Computed values

Rb2PdC2 (P-3m1)
functional: r2SCAN
remark: without LO-TO splitting
ω_max(Γ): 1862 cm-1
observed: highest zone-centre phonon 1842 cm⁻¹ (powder, Raman)

CoNi2Ga4 (I4/mmm)
functional: r2SCAN
theoretical electronic band gap: 0.00 eV

Rh3CuIn4 (I4/mmm)
functional: r2SCAN
imaginary dielectric function ε_2 (interband only) at 3 eV: 11
imaginary dielectric function ε_2 (interband only) at 5 eV: 9.2

Ca4Te2SeS (P2/m), free holes
functional: r2SCAN with spin–orbit coupling
Seebeck coefficient α for a doping density of 1e+18/cm³ at 300 K: 392 μV K⁻¹
Seebeck coefficient α for a doping density of 1e+19/cm³ at 300 K: 204 μV K⁻¹
Seebeck coefficient α for a doping density of 1e+20/cm³ at 300 K: 71 μV K⁻¹
Seebeck coefficient α for a doping density of 1e+21/cm³ at 300 K: 31 μV K⁻¹

Rb2ThF6 (P-62m)
functional: r2SCAN
B/G ratio: 2.32
speed of longitudinal sound waves: 3.68 km s⁻¹
v_t: 1.93 km s⁻¹
average sound speed v_avg: 2.16 km s⁻¹
Debye temperature θ_D: 248 K
amorphous limit of the lattice thermal conductivity: 0.63 W/m·K

Fm-3m ScS(100) on P212121 BaGeO3(001)
functional: r2SCAN+rVV10
remark: this method failed a lab check: work of separation
ideal work of separation (W_sep): 0.670 J/m^2

Cs2SiCl4Br2 (I4/mmm)
functional: MS-PBEl
theoretical electronic band gap: 3.46 eV

strontium metaphosphate (P21/c), (011) slab, outermost layer O, subsurface PO2, from the bulk band edges
functional: r2SCAN
surface electron affinity χ: 1.94 eV

Hf2TiN (Immm)
functional: r2SCAN
second-order elastic constant C11: 315 GPa
second-order elastic constant C12: 103 GPa
second-order elastic constant C13: 80.4 GPa
second-order elastic constant C22: 335 GPa
second-order elastic constant C23: 110 GPa
second-order elastic constant C33: 270 GPa

TiIrSi (Pnma)
functional: r2SCAN
theoretical electronic band gap: 0.00 eV

SrSnOTe (Pnma), free holes
functional: HSE06 with spin–orbit coupling
Seebeck coefficient α for a doping density of 1e+18/cm³ at 900 K: 606 μV K⁻¹
Seebeck coefficient α for a doping density of 1e+19/cm³ at 900 K: 409 μV K⁻¹
Seebeck coefficient α for a doping density of 1e+20/cm³ at 900 K: 218 μV K⁻¹
Seebeck coefficient α for a doping density of 1e+21/cm³ at 900 K: 62 μV K⁻¹

HgGa2O4 (Fd-3m)
functional: r2SCAN
2p-projected electron count per O site in the occupied bands: 5.0
occupied O 2p band center relative to the valence band maximum: -2.64 eV